First-principles data

zinc-blende ZnS (F-43m) was studied in PBEsol (remark: without LO-TO splitting), where its highest zone-center phonon equals 277 cm-1. Measurements on it find a highest zone-centre phonon of 278 cm⁻¹ (at 16 K, by Raman scattering).